formula	space group	functional	remark	result	observed
In(101) on Si-ended V3Si(111) (A15 structure)	-	r²SCAN+rVV10	-	work of separation W_sep 2.23 J m⁻²; min(W_sep, 2γ_metal) 1.03 J m⁻²; contact angle (CA) 0 degrees; equilibrium interfacial distance d0 1.80 Å	-
PbPdF4	I4/mcm	r²SCAN with spin–orbit coupling	The undoped crystal's own electrons and holes change the coefficient by 10 μV/K or more up to 10¹⁹ per cm³ at 900 K, and the second set's often at heavier doping and lower temperature too. Those values, of which some even have their sign reversed, hang on the gap, and on giving electrons and holes the same relaxation time. r2SCAN usually makes a gap too narrow. HSE06 gives these bands a gap of 2.87 eV; The holes are so heavy that they may hop rather than move in bands, which the calculation assumes	intrinsic charge-carrier density (ni, 900 K) 2.8e+17 per cm³	-
LiNi2P2	I4/mmm	DFT (r2SCAN)	-	unscreened plasma energy of the conduction electrons 4.51 eV; ħω of the lowest plasmon 20.47 eV; plasmonic quality factor −ε1/ε2 at 633 nm 0.60; opaque-surface solar absorptance α_sol 45 %; daylight transmittance of a 10 nm film 47 %; spectral width of the hyperbolic regime 0.00 eV	-
hawleyite (CdS)	-	hybrid DFT (HSE06)	-	highest zone-centre vibrational wavenumber from HSE06, excluding the LO shift 227 cm^-1; band strength A of the most intense infrared absorption with the HSE06 hybrid functional 567 km/mol per formula unit; HSE06 total integrated infrared absorption intensity per unit volume 11.13 km/mol per Å³; fraction of the total IR intensity in the strongest line (HSE06) 100 %; strongest IR-active phonon frequency from the HSE06 hybrid functional 227 cm^-1	CdS (F-43m): highest zone-centre phonon 246 cm⁻¹ (film, 4.1 nm, 100 K, in situ resonant Raman)